Calculations on Zn2TeS (P-4m2) with r2SCAN yield a volume of 23.9 Å³ per atom.
Calculations on alpha-Al2O3 (#167) with r2SCAN yield a volume of 8.5 Å³ per atom. In experiments on it, the volume is 8.47 Å³/atom (300 K, diffraction).
With r2SCAN, we obtain for Ru3Zn (#187) a volume of 13.6 Å³ per atom.
With PBEsol, we obtain for Zr2CO (#166) (+0.5% uniaxial strain parallel to [0001]) a volume of 12.4 Å³ per atom.